First-principles data

ZrAgCuAl [P4mm]
functional: PBEsol
remark: without LO-TO splitting
highest-frequency Γ mode without LO–TO splitting: 289 cm^-1

sulvanite-type Cu$_3$TaTe$_4$
functional: PET-OMAD-S (machine-learned potential)
remark: without LO-TO splitting
highest-frequency Γ mode without LO–TO splitting: 220 cm^-1

NaGa$_2$AlF$_6$ [Fm$\bar{3}$m]
functional: r²SCAN
remark: without LO-TO splitting
highest-frequency Γ mode without LO–TO splitting: 581 cm^-1

HfTiGe$_2$ [P4/mmm]
functional: r²SCAN
remark: without LO-TO splitting
highest-frequency Γ mode without LO–TO splitting: 255 cm^-1

Rb$_2$HgO$_2$ [R$\bar{3}$m]
functional: r²SCAN
remark: without LO-TO splitting
highest-frequency Γ mode without LO–TO splitting: 602 cm^-1

cubic perovskite LiBaF$_3$, 2 GPa
functional: PBEsol
remark: without LO-TO splitting
highest-frequency Γ mode without LO–TO splitting: 418 cm^-1

MoP [P-6m2], at 8 GPa
functional: PBEsol
remark: without LO-TO splitting
highest-frequency Γ mode without LO–TO splitting: 436 cm^-1
measured: MoP (P-6m2) at ambient pressure: highest zone-centre phonon = 409 cm⁻¹ (single crystal, Raman at room temperature)

WMoIrAg [Pmm2]
functional: PBEsol
remark: without LO-TO splitting
highest-frequency Γ mode without LO–TO splitting: 239 cm^-1